Simulation summary

Experimentally, LiAlO2 (P41212) has a = 5.17, c = 6.295 Å (diffraction). Calculations on tetragonal gamma-LiAlO2 with DFT-r2SCAN yield a lattice constant a of 5.161 Å and a lattice constant c of 6.244 Å.

With DFT-r2SCAN, we obtain for tetragonal FeRh2In [P4/mmm, No. 123] a lattice constant a of 3.088 Å, a lattice constant c of 6.270 Å, a density of 10.46 g/cm³, a mean distance to the nearest neighbour of 2.650 Å, a shortest distance from In to its first shell of neighbours of 2.771 Å and a longest distance from In to its first shell of neighbours of 3.135 Å.

With r2SCAN0, we obtain for monoclinic Pb3BiV3O12 [Cc, No. 9] a lattice constant a of 10.761 Å, a lattice constant b of 15.214 Å, a lattice constant c of 9.309 Å and a cell angle β of 125.29 degrees.

Calculations on monoclinic Na2B8O13 [P21/c, No. 14] with DFT-PBE yield a lattice constant a of 8.649 Å, a lattice constant b of 18.090 Å, a lattice constant c of 6.639 Å and a cell angle β of 93.95 degrees.

Calculations on tetragonal HgInCl [I4/mmm, No. 139] with r2SCAN+rVV10 yield a lattice constant a of 4.353 Å and a lattice constant c of 17.49 Å.

With DFT-r2SCAN, we obtain for Al substituting for Sn (next to 3 Pd and 3 Rh) in La2Rh3PdSn2 [P3m1] (1 in 8) a lattice constant a of 4.521 Å, a lattice constant c of 9.590 Å, a mean distance from the doped site to its 6 nearest neighbours of 2.616 Å and a change in volume per atom of -0.844 %.

As measured, YNi (Pnma) has a = 7.156, b = 4.124, c = 5.515 Å (diffraction, on the paper's own axes). Calculations on FeB-type YNi [Pnma, No. 62] with PBE+D3 yield a lattice constant a of 6.975 Å, a lattice constant b of 4.155 Å and a lattice constant c of 5.376 Å.

Calculations on tetragonal CoPtNi2Si4 [I4mm, No. 107] (ε_biax = -1.2% in the (001) plane) with DFT-r2SCAN yield a lattice constant a of 3.616 Å, a lattice constant c of 14.52 Å, a density of 8.466 g/cm³, a mean distance to the nearest neighbour of 2.294 Å, a shortest distance from Ni to its first shell of neighbours of 2.280 Å and a longest distance from Ni to its first shell of neighbours of 2.283 Å.

With DFT-r2SCAN, we obtain for monoclinic Ag2PbBr4 [C2/m, No. 12] a lattice constant a of 12.68 Å, a lattice constant b of 4.538 Å, a lattice constant c of 7.880 Å, a density of 5.567 g/cm³, a mean distance to the nearest neighbour of 2.703 Å and a β of the conventional cell of 102.3 °.

With DFT-r2SCAN, we obtain for Sc2ZnSb4 [P-4m2] (-0.8% biaxial strain in the (001) plane) a lattice constant a of 4.143 Å, a lattice constant c of 9.875 Å, a density of 6.293 g/cm³, a mean distance to the nearest neighbour of 2.848 Å, a shortest distance from Sb to its first shell of neighbours of 2.643 Å and a longest distance from Sb to its first shell of neighbours of 3.141 Å.

Calculations on monoclinic MgPb4Se5 [C2/m, No. 12] with DFT-HSE06 yield a lattice constant a of 14.21 Å, a lattice constant b of 4.265 Å, a lattice constant c of 10.52 Å, a density of 7.486 g/cm³, a mean distance to the nearest neighbour of 2.904 Å and a β of the conventional cell of 119.7 °.

With DFT-r2SCAN, we obtain for tetragonal Sc4As2PSe [P4/mmm, No. 123] a lattice constant a of 5.425 Å, a lattice constant c of 5.427 Å, a density of 4.570 g/cm³ and a mean distance to the nearest neighbour of 2.713 Å.